Calculated properties

* Rb3TaTeSe3 in R3m: HSE06 calculated Eg (direct) 2.87 eV, calculated band gap in the presence of spin-orbit coupling 2.69 eV, calculated Eg^dir (with SOC) 2.69 eV
* tetragonal Sc2Sr2O5 in P4/mmm: r2SCAN minimum Sc–O interatomic distance 1.95 Å, minimum Sr–O interatomic distance 2.61 Å
* triclinic Pt7Ni3 in P-1: r2SCAN density of states at the Fermi level 0.97 per eV per atom
* monoclinic Ba2VO9P2 in C2/c, absolute temperature 300 K: r²SCAN+U phononic part of the thermal conductivity 1.2 W/m·K, lattice thermal conductivity κ_pure of isotopically pure material 1.2 W/m·K, lattice thermal conductivity at a crystallite size of 100 nm 1.0 W/m·K, lattice component of thermal diffusivity 0.63 mm²/s, CV per unit volume 1.87 MJ/(m³ K), heat-capacity-weighted anharmonic linewidth-to-frequency ratio in percent 4.4
* tetragonal Au2ZrHfGe4 in P4mm: r2SCAN Zr NQCC (absolute value) 1.86 MHz, frequency of the uppermost Zr NQR line 0.559 MHz
* tetragonal In4AuCuSc6 in I4/mmm, ε_biax = +3% in the (001) plane, all other strains zero: MACE-MPA-0 (machine-learned potential) lowest zone-centre optic mode frequency (negative when imaginary) -30.52 cm-1
* orthorhombic GaIn3 in Imm2: r2SCAN volume-normalised absorption cross-section of a small spherical particle in water over 400–700 nm 3.1 μm²/μm³, volume-normalised absorption cross-section of a small spherical particle in water over 700–1350 nm 0.76 μm²/μm³
* tetragonal Cu2Tl3Br4Cl2 in I4/mmm: r²SCAN+rVV10 m(Cu) 0.09 μB
* monoclinic C4H8CuN2O6 in P21/c: r²SCAN+rVV10 bulk modulus divided by modulus of rigidity 3.31, P-wave velocity VP 3.86 km/s, transverse sound velocity 1.79 km/s, mean acoustic wave velocity 2.02 km/s, Debye temperature θD 276 K, κph,min 0.88 W/m·K
* tetragonal CoSmSb2 in P4/nmm, (100) face, 4.3 Å thick film: PBEsol electronic density of states near the Fermi level (within about 0.2 eV) 2.857 states/eV per atom, near-EF spin polarization 82.66 %, maximum local spin moment 5.486 μB
* MgTi2O5 in Cmc21: r2SCAN (remark: signs depend on the cell's orientation) piezoelectric modulus d15 -2.0 pC/N, piezoelectric modulus d24 -5.2 pC/N, piezoelectric modulus d31 -5.0 pC/N, piezoelectric modulus d32 6.9 pC/N, piezoelectric modulus d33 -3.1 pC/N
* hexagonal BaGaBO3F2 in P63/m, K dopant on a Ba site: r²SCAN with HSE06 band edges (remark: further charges may be stable) number of unpaired electrons in the 0 charge state 1, number of unpaired electrons in the -1 charge state 0.00
* amorphous Zn38In31W20Sn11 oxide: r²SCAN+rVV10 (remark: a learned potential made the glass) volumetric mass density 6.601 g/cm^3, tensile modulus 89.6 GPa, mean cation coordination number 5.18, average nearest-neighbor bond length 2.035 Å, E_form -1.87 eV per atom
* orthorhombic FeScO3 in Amm2: PBEsol+SOC (remark: not the ground state) electronic density of states near the Fermi level (within about 0.2 eV) 0.391 states/eV per atom, maximum local spin moment 3.469 μB, magnitude of the largest atomic orbital magnetic moment 0.056 μB; vs experiment: FeScO3 (R3c): ordered moment 3.71 μB (for Fe, roughly, at 5 K)
* monoclinic AlIn3As2Sb2 in Cm, Sn dopant on a Sb site (site 3 of 4), on 1 of 8 sublattice sites: HSE06 substitution energy 1.17 eV
* rhombohedral InSbS2 in R-3m, 121Sb Mössbauer parameters: r²SCAN+rVV10 isomeric shift of Sb referred to InSb -5.78 mm/s, quadrupole coupling eQV_zz at the Sb site -11.56 mm/s, Vzz(Sb) 26.4 ×10²¹ V/m², Sb-site field-gradient asymmetry parameter 0.00
* glassy Al28.57Mg14.29O57.14, W dopant on an Al site, averaged over sites: HSE06 (remark: this method missed its lab check; a learned potential made the glass; only 3 of 6 sites gave a value; often inside a band) vertical level position in the gap measured from EV, charge change 0 to -1 5.47 eV, EC − Et, vertical transition 0 → -1 -0.33 eV
* rhombohedral CdCs6F8 in R-3: r2SCAN Vzz(Cs) 3.58 ×10²¹ V/m², Cs-site field-gradient asymmetry parameter 0.41, Cs NQCC (absolute value) 0.297 MHz, frequency of the uppermost Cs NQR line 0.063 MHz, Vzz(Cd) 0.34 ×10²¹ V/m², Cd-site field-gradient asymmetry parameter 0.00
* orthorhombic PdMgRbF6 in Imma: r2SCAN average volume per atom 15.7 Å³ per atom
* tetragonal Zn3MgTe4 in P-4m2: PET-OMAD-S+D3(BJ) (machine-learned potential) lowest zone-centre optic mode frequency (negative when imaginary) 39.64 cm-1
* L12 InPt3, +0.8% (111) biaxial strain: r2SCAN (remark: without LO-TO splitting) ω_max(Γ) 180 cm-1
* orthorhombic W3Ta in Immm, -2% (001) biaxial strain: PET-OMAD-S (machine-learned potential) lowest zone-centre optic mode frequency (negative when imaginary) 131.2 cm-1
* MnSc2N2 in I4/mmm: r2SCAN (remark: the magnetic order is undecided) magnetization M 0.00 μB/atom
* tetragonal SiS2 in I-42d, S–Si exchange defect, charge: 0: r2SCAN site-exchange energy for two neighboring atoms 6.51 eV